Calculated properties

## ordered Mg0.5Hg0.5Se (R3m)
HSE06 with spin–orbit coupling results
undoped thermopower at 600 K with ∇T along a: -550 μV K⁻¹
undoped thermopower at 900 K with ∇T along a: -377 μV K⁻¹
Seebeck coefficient Sc of the undoped material at 600 K: -838 μV K⁻¹
Seebeck coefficient Sc of the undoped material at 900 K: -571 μV K⁻¹

## CsCuPo (C2/m)
r2SCAN+rVV10 results
theoretical band gap: 0.40 eV

## scheelite-type PbMoO4
r²SCAN results
crystallographic density Dx: 6.79 g/cc
signed distance to the hull of all other phases (positive above): -87 meV atom⁻¹
crystal binding energy relative to isolated atoms: 5.28 eV atom⁻¹
observed: density 6.7 g/cm³ (tetragonal, 298 K)

## Nb5MoCN5 (P3m1)
GGA-PBEsol results
electronic density of states near the Fermi level (within about 0.4 eV): 0.258 states/eV per atom
Voigt–Reuss–Hill shear modulus: 215.8 GPa
modulus of elasticity (Hill average): 532.9 GPa
single-crystal elastic constant C11: 604.5 GPa
single-crystal elastic constant C12: 197.2 GPa
single-crystal elastic constant C13: 155.8 GPa

## MgF2 (Pbcn), Zn_Mg center
r2SCAN with HSE06 band edges results
remark: further charges may be stable
(+/0) level relative to the valence band maximum: 2.31 eV
(+/0) level's depth below the conduction band minimum: 7.35 eV
(0/2−) level relative to the valence band maximum: 9.42 eV

## Ba2ZnBiP (P2_1/m)
r2SCAN with spin–orbit coupling results
remark: The undoped crystal's own electrons and holes change the coefficient by 10 μV/K or more up to 10¹⁸ per cm³ at 600 K and up to 10¹⁹ at 900 K, and the second set's often at heavier doping and lower temperature too. Those values hang on the gap, and on giving electrons and holes the same relaxation time. r2SCAN usually makes a gap too narrow. HSE06 gives these bands a gap of 0.64 eV
intrinsic conductivity per unit relaxation time (σ/τ) at T = 300 K: 0.00079 ×10¹⁸ per Ω m s
intrinsic conductivity per unit relaxation time (σ/τ) at T = 600 K: 0.13 ×10¹⁸ per Ω m s
intrinsic conductivity per unit relaxation time (σ/τ) at T = 900 K: 0.91 ×10¹⁸ per Ω m s

## amorphous Sn0.42Ga0.35Zn0.23O1.59
r2SCAN+rVV10 results
remark: a learned potential made the glass
dens.: 5.996 g/cc
modulus of elasticity in tension: 116.562 GPa
average cation coordination: 5.077
mean bond length ⟨d⟩: 1.995 Å
formation energy: -1.810 eV atom⁻¹

## PdTeS (P3m1)
r2SCAN+rVV10 results
DOS(EF) (with SOC): 0.38 per eV per atom

## Sr2ZrPbO6 (Pm)
r²SCAN results
CBM effective mass: 0.67 m₀

## BaIr2Sn2 (I4/mmm)
GGA-PBEsol results
lowest optical phonon frequency at Γ (imaginary shown as negative): 73.27 cm-1

## rocksalt SrO (Fm-3m)
r2SCAN+D3(BJ)-ATM results
relative permittivity εr (electronic contribution, averaged over directions): 3.521
mean long-wavelength refractive index: 1.876
birefringence Δn (ne − no): 0.000
observed: electronic permittivity 3.46 (rocksalt), refractive index 1.8695 (at 600 nm)

## ordered PbZr0.75Ti0.25O3 (P1)
r²SCAN results
average second-order on-site IFC of Pb atoms: 93 N/m
average second-order on-site IFC of Zr atoms: 337 N/m
average second-order on-site IFC of Ti atoms: 311 N/m
average second-order on-site IFC of O atoms: 158 N/m

## UFe4P12 (Im-3), U 4f photoelectron line, reference: uranium, in space group 63
r²SCAN results
core-level shift in the initial-state approximation: -0.88 eV

## AgSc5S8 (F-43m)
r²SCAN results
specific heat capacity at constant volume cV (T = 298 K): 0.535 J/g·K

## ScAu2Ga (P6_3/mmc)
r²SCAN results
450 nm reflectance: 50 %
550 nm reflectance: 43 %
633 nm reflectance: 45 %
650 nm reflectance: 46 %

## trigonal CaZn2P2(0001)/chalcopyrite CaGeN2(110) heterojunction
r2SCAN+rVV10 with HSE06 band edges results
valence band lineup (film measured from the substrate): 1.22 eV
conduction band lineup (film measured from the substrate): -1.30 eV

## PrFe2Si2 (I4/mmm)
r²SCAN results
number of electrons in occupied 5d states per Pr atom: 2.5
EF-referenced center of mass of the occupied Pr 5d partial DOS: -2.62 eV
number of electrons in occupied 3d states per Fe atom: 6.7
EF-referenced center of mass of the occupied Fe 3d partial DOS: -2.65 eV
number of electrons in occupied 3p states per Si atom: 3.1
EF-referenced center of mass of the occupied Si 3p partial DOS: -3.05 eV

## K3TaF8 (P6_3mc)
r²SCAN results
refractive index n⊥ for polarisation normal to c: 1.459
n (E ∥ c): 1.464

## Cd3TeS2 (Fdd2)
derived from HSE06 and from an estimate of the branch point (r2SCAN+rVV10) results
shifted BPE referenced to the top of the valence band: 1.350 eV

## Ag8Cd3Sn4VSe12S4 (Cm)
r2SCAN+rVV10 results
crystallographic density Dx: 5.52 g/cc
signed distance to the hull of all other phases (positive above): 74 meV atom⁻¹
crystal binding energy relative to isolated atoms: 3.29 eV atom⁻¹

## chalcopyrite ZnSnAs2 (I-42d), on the r2SCAN+rVV10 structure
r2SCANh results
theoretical smallest direct band-gap energy Eg,dir: 0.84 eV
observed: band gap 0.7 eV (polycrystal, thermal gap from Arrhenius slope of high-temperature conductivity)

## K2SrMgBi2 (P-4m2)
PBE0 results
lowest optical phonon frequency at Γ (imaginary shown as negative): 46.44 cm-1

## Sr2AlSiP (P2_1/m)
r2SCAN+rVV10 shifted to the HSE06 gap results
long-wavelength index of refraction: 3.35
ε∞: 11.2
589 nm refractive index: 3.39
optical anisotropy Δn in the long-wavelength limit: 0.585
Δn(589 nm): 0.783
threshold energy for direct absorption of 1 per micrometer: 1.27 eV

## HfRuGe2 (Pbam), dilute Sb solute
r²SCAN results
solution energy of Sb relative to its pure element: 0.55 eV
E_sol(Sb) at the solubility limit: 0.55 eV
Sb-induced volume change per dopant atom: 6.2 Å^3
solution enthalpy difference (at saturation minus from the element): 0.00 eV

## HfZrZn4 (F-43m)
r²SCAN results
Hf-projected spin moment magnitude from a calculation with spin-orbit coupling: 0.59 μB
Zr-projected spin moment magnitude from a calculation with spin-orbit coupling: 0.73 μB
net spin moment with SOC: 2.16 μB per formula unit

## Cs2RbBiCl6 (P21/c)
r2SCAN+rVV10 results
E(VB) − E(VB−1): 0.00 eV

## Sr3Ta2O8 (C2/c)
HSE results
theoretical band gap: 5.67 eV

## LaMn2Si2B(100) surface (P4/mmm), half a plane of MnSi2 termination above LaMnB
r²SCAN results
work function Φ: 4.72 eV

## Pd4Pt2B (Fddd)
r²SCAN results
plasma energy ħω_p: 5.05 eV
r.m.s. Fermi speed: 4.06 ×10⁵ m/s
ρ0λ product: 9.67 ×10⁻¹⁶ Ω m²
ωp,min: 4.97 eV
highest plasma frequency ωp in any direction: 5.14 eV
figure of merit ρλ along the optimal transport axis: 9.13 ×10⁻¹⁶ Ω m²

## K3LuF6 (C2/m)
r²SCAN results
CBM effective mass: 0.59 m₀

## SrCa2Sb2 (P-3m1), at a temperature of 600 K
r2SCAN+rVV10 results
3rd-order/2nd-order force ratio in percent for thermal displacements with classical statistics: 27
percentage contribution of four-phonon processes to the scattering of heat-carrying phonons: 14
percentage contribution of tunneling to thermal conductivity: 6

## CaMn3Sn4O12 (Im-3)
HSE results
size of the largest magnetic moment inside any manganese atomic sphere: 4.21 μB